Computed values

Formula	Space group	Functional	Average volume per atom [Å^3/atom]	measured
vacancy-ordered double perovskite Rb2WCl6	Fm-3m	DFT (LDA)	23	volume 27.42 Å³/atom (293 K, diffraction)
antiperovskite Sc3InB	Pm-3m	DFT-PBE	21	volume 18.96 Å³/atom (diffraction)